## CaNi₂Sn₂ (I4/mmm, No. 139)
r2SCAN meta-GGA results
permittivity at 633 nm (ε1): 0.52
permittivity at 633 nm (ε2): 8.6

## K₂VBr₂F₄ (Fmmm, No. 69)
r²SCAN+U results
formation energy: -2.6 eV/atom

## Li₂MoCl₆ (R3̄, No. 148)
r²SCAN+U+rVV10 results
mean Bader charge (Li): 0.91 e
mean Bader charge (Mo): 2.01 e
mean Bader charge (Cl): -0.64 e

## alpha-Rh₂As, (210)-oriented surface
r2SCAN meta-GGA results
work function: 4.8 eV

## AcPuO₄(OH)₂ (P1̄, No. 2)
r²SCAN+U results
energy above hull: 70 meV/atom
density: 7.47 g/cm³

## SrPdRuO₆ (P312, No. 149)
r2SCAN meta-GGA results
absorption of a small sphere in water (400 to 700 nm): 13 μm²/μm³
absorption of a small sphere in water (700 to 1350 nm): 3.5 μm²/μm³

## Mg₄B₆O₁₃ (I4̄3m, No. 217), holes
HSE06 with spin–orbit coupling results
remark: The holes are so heavy that they may hop rather than move in bands, which the calculation assumes
Seebeck coefficient at 600 K (doping 1e+18 per cm³): 863 μV/K
Seebeck coefficient at 600 K (doping 1e+19 per cm³): 664 μV/K
Seebeck coefficient at 600 K (doping 1e+20 per cm³): 466 μV/K
Seebeck coefficient at 600 K (doping 1e+21 per cm³): 266 μV/K

## AgNiAuF₆ (P3̄1c, No. 163)
r²SCAN+U results
remark: without LO-TO splitting
highest zone-center phonon frequency: 407 cm-1

## cubic BAs, -0.8% uniaxial strain along [110]
GGA-PBEsol results
calculated band gap: 1.0 eV
experiment: unstrained BAs (cubic (zinc blende), F-43m): band gap 1.82 eV (single crystal, 300 K, UV-visible absorption)

## Ca4Ni3CoSi8O24 (P2)
r²SCAN+U results
volume: 11 Å³/atom

## glassy hafnium-silicon-oxygen (16.7 at.% Hf, 16.7 at.% Si and 66.7 at.% O), holes trapped by the film itself
HSE06 hybrid DFT results
remark: this method failed its lab check; a learned potential made the glass
standard deviation over sites of the transition level above valence band (+2/+1): 0.42 eV
standard deviation over sites of the transition level above valence band (+1/0): 0.19 eV
standard deviation over sites of the transition level above valence band (+2/0): 0.28 eV

## LaMgFe₂Al₇ (Pbam, No. 55)
r2SCAN meta-GGA results
nearest neighbours (Fe–Al): 2.31 Å
nearest neighbours (Mg–Fe): 2.61 Å
nearest neighbours (La–Al): 3.20 Å

## CaGaTaO₅ (C2/c, No. 15)
r2SCAN meta-GGA results
quadrupole coupling size (Ga): 12.8 MHz
highest NQR line (Ga): 6.61 MHz
field gradient Vzz (Ta): 13.9 ×10²¹ V/m²
field gradient's asymmetry (Ta): 0.52
quadrupole coupling size (Ta): 1068 MHz
highest NQR line (Ta): 223 MHz

## SrPtSbAs (P1̄, No. 2)
PET-OMAD-S (machine-learned potential) results
volume: 24 Å³/atom

## fcc ErH₃
r2SCAN meta-GGA results
absorption of a small sphere in water (400 to 700 nm): 13 μm²/μm³
absorption of a small sphere in water (700 to 1350 nm): 3.8 μm²/μm³

## FeCo₃Ni₈ (P3̄1m, No. 162)
r2SCAN meta-GGA results
log moment slope with log volume: 0.51
hydrostatic bulk modulus: 218 GPa